Simulation summary

| compound | symmetry | system | functional | bulk modulus K [GPa] | experiment |
|---|---|---|---|---|---|
| monoclinic Zr8C3N4 | C2/m, no. 12 | - | r2SCAN meta-GGA | 227 | - |
| tetragonal TaNb4Cu4Si4 | I4/m, no. 87 | - | r2SCAN meta-GGA | 197 | - |
| rhombohedral K2Mg(CO3)2 | R-3m, no. 166 | - | r2SCAN meta-GGA | 64 | bulk modulus 57 GPa (single crystal, synchrotron single-crystal XRD in a diamond-anvil cell) |
| HoMo6S8 | R-3 | - | r2SCAN meta-GGA | 97 | - |
| monoclinic CsTlSe | C2/m, no. 12 | - | DFT (PBEsol) | 16 | - |
| orthorhombic La3NiRh2In2Sn | Amm2, no. 38 | - | r2SCAN meta-GGA | 89 | - |
| AgZnCdGaTe4 | Pm | - | vdW-DF2 | 29 | - |
| tetragonal Sc2Co5InB2 | P4/mbm, no. 127 | - | r2SCAN meta-GGA | 170 | - |
| monoclinic CsAuSeS | P2/m, no. 10 | 4 + 4 superlattice | MACE-MPA-0 (machine-learned potential) | 19 | - |
| HfNbV2C4 | Pmm2 | - | PET-OMAD-S (machine-learned potential) | 267 | - |
| monoclinic Mg2Cd2Te3Se | C2, no. 5 | - | r2SCAN+rVV10 | 43 | - |
| orthorhombic V4SiTe4 | Pbam, no. 55 | - | r2SCAN+rVV10 | 27 | - |
| trigonal BiAuS2 | P3121, no. 152 | - | r2SCAN+rVV10 | 32 | - |
| Ba2HgBiSb | P21/m | - | DFT (PBEsol) | 31 | - |
| Y2Ru3Al | P63/mmc | - | r2SCAN meta-GGA | 141 | - |
| trigonal Sc2Ni3PtGa2 | P3m1, no. 156 | - | r2SCAN meta-GGA | 140 | - |
| triclinic ZnInGaSe2S2 | P1, no. 1 | - | r2SCAN meta-GGA | 42 | - |
| tetragonal Ti2MnPt9 | P4/mmm, no. 123 | - | r2SCAN meta-GGA | 244 | - |
| monoclinic BaTiNb2O8 | C2/m, no. 12 | - | r2SCAN meta-GGA | 44 | - |
| shandite-type Pd3Pb2Se2 | - | - | r2SCAN meta-GGA | 64 | - |
| monoclinic PrTmS3 | P21/m, no. 11 | - | r2SCAN meta-GGA | 83 | - |
| triclinic Cu2Au2Se7 | P-1, no. 2 | - | r2SCAN+rVV10 | 23 | - |
| orthorhombic CaLa2Bi3 | Immm, no. 71 | - | r2SCAN+rVV10 | 46 | - |
| Na2La14Ge7Te8 | R-3m | - | r2SCAN meta-GGA | 51 | - |
| C54 TiSi2 | Fddd | - | r2SCAN+D4 | 154 | bulk modulus 148.9 GPa (single crystal, Hill average of Nakamura's measured elastic constants) |
| hexagonal ErPdPb | P-62m, no. 189 | - | r2SCAN meta-GGA | 96 | - |
| tetragonal HfV2O6 | P42/mnm, no. 136 | - | r2SCAN+U | 243 | - |
| Zn2SiAs3 | Imm2 | - | r2SCAN meta-GGA | 71 | - |
| rhombohedral NiPt7N16 | R-3, no. 148 | - | r2SCAN meta-GGA | 305 | - |
| InSbSe | Pnma | - | r2SCAN+rVV10 | 29 | - |
| BaAg2SbAs | P4/nmm | - | r2SCAN+rVV10 | 64 | - |
| tetragonal Ir2NbAl | P4/mmm, no. 123 | - | r2SCAN meta-GGA | 266 | - |